Computed values

* Cd1 S2 Zn1 (space group P-4m2), (001) biaxial strain, ε = -1.5%: DFT-PBE low-frequency dielectric constant 9.9
* Na2 O12 Sr2 U3 (space group R-3m): hybrid DFT (HSE06) computed VBM–CBM gap 3.46 eV
* In2 P1 Sb1 (space group P-4m2): DFT (LDA) elastic stiffness constant C44 33.91 GPa, Hill-averaged Poisson ratio 0.301, hardness (Vickers, empirical estimate) 4.007 GPa, polycrystalline longitudinal elastic wave velocity v_l 4.101 km s⁻¹, v_t (polycrystal) 2.188 km s⁻¹, Debye temperature derived from elastic moduli 237.9 K
* Cu1 Sb2 Ti5 (space group I4/mcm): DFT (r2SCAN) D_calc 6.55 g/cc, signed distance to the hull of all other phases (positive above) 19 meV atom⁻¹, cohesive energy per atom 4.49 eV/atom, total density of states (TDOS) at E_F 0.91 per eV per atom
* F6 Pd1 Sn1 (space group Fm-3m): DFT (r2SCAN) D_calc 4.01 g/cc, cohesive energy per atom 3.77 eV/atom
* Ag3 Ba1 Ge2 (space group P6/mmm): DFT (r2SCAN) computed VBM–CBM gap 0.00 eV
* beta-Sn (space group I41/amd), at 6 gigapascals: DFT (r2SCAN) atomic volume 25.2 Å^3/atom; vs experiment: Sn (I41/amd) at ambient pressure: volume = 27.06 Å³/atom (298 K, diffraction)
* MgZnSe2 (space group Pna21), Li on Mg's site: r2SCAN+rVV10, against HSE06's band edges defect donor level below the conduction band edge 3.12 eV, height of the impurity acceptor level above the valence-band edge 0.62 eV, depth of the defect's deepest level from the nearer band edge 0.62 eV
* Cl3 Cu1 Rb1 (space group C2/c): DFT (r2SCAN) largest atomic magnetic moment 0.58 μ_B, net magnetization 0.00 T, FM stabilisation energy against the most favourable competing order -4 meV per magnetic atom
* Eu2 Pd1 Rh1 (space group Pmma): DFT (r2SCAN) D_calc 8.76 g/cc, signed distance to the hull of all other phases (positive above) 47 meV atom⁻¹, cohesive energy per atom 4.01 eV/atom, total density of states (TDOS) at E_F 1.34 per eV per atom
* L12 Ni3Al: DFT (r2SCAN) D_calc 7.69 g/cc, signed distance to the hull of all other phases (positive above) -39 meV atom⁻¹, cohesive energy per atom 4.81 eV/atom, total density of states (TDOS) at E_F 0.51 per eV per atom; vs experiment: density = 7.5 g/cm³, cohesive energy = 4.62 eV per atom (L1_2)
* double perovskite Ba2CoWO6: r2SCAN+U magnetic moment per atom 0.00 μB/atom; vs experiment: saturation moment per atom = 0.21 μB (in a saturating field, 1.6 K, pulsed-field magnetization)
* Ba1 F6 Sr2 (space group Immm): PBE0 magnetic moment per atom 0.00 μB/atom
* rock-salt CaO, at 20 gigapascals: DFT (r2SCAN) atomic volume 12.2 Å^3/atom; vs experiment: CaO (Fm-3m) at ambient pressure: volume = 13.91 Å³/atom (diffraction)
* Cr1 Se2 Tl1 (space group R-3m): DFT (r2SCAN) magnetic moment per atom 0.75 μB/atom
* Cl1 Ga1 Hf1 S4 (space group Pmmn): r2SCAN+rVV10 atomic volume 21.3 Å^3/atom
* cubic AlP, under uniaxial strain of +0.8% in the [001] direction: HSE06@PBE computed direct band gap 4.114 eV; vs experiment: unstrained AlP (zincblende, F-43m): smallest direct gap = 3.63 eV (at zone centre, extrapolated to 0 K)
* Ca2MgMn2As2O2 (space group I4/mmm), double counting: following, kelvin: 600: PBEsol+DMFT at 600 K with no U on the anions smaller of the magnetic-ion shares of the valence and conduction band edge states in DMFT, taken as 0 when no gap exists or a wide band sets it 28 %
* Mn1 Os2 Sb1 (space group Fm-3m): DFT (r2SCAN) magnetic moment per atom 0.00 μB/atom
* Fe4 K4 Li1 Mn1 O10 (space group I-42d): r2SCAN+U D_calc 3.44 g/cc, signed distance to the hull of all other phases (positive above) 75 meV atom⁻¹
* Ge1 O4 Si1 (space group Pmn21), (1 0 0)-oriented surface, 5.6 Å thick: PET-OMAD-S (machine-learned potential) specific surface energy 1.19 J m-2
* Mn3Ni6Ge4 (space group P6/mmm): DFT (r2SCAN) D_calc 7.83 g/cc, signed distance to the hull of all other phases (positive above) 184 meV atom⁻¹, cohesive energy per atom 4.21 eV/atom, total density of states (TDOS) at E_F 0.43 per eV per atom
* Ca3TlN (space group Pm-3m): DFT-PBE atomic volume 24.2 Å^3/atom
* Bi2 Ge1 Sb2 Te7 (space group P-3m1): DFT (r2SCAN) direction-averaged hole mass m_h (harmonic mean) 0.073 mₑ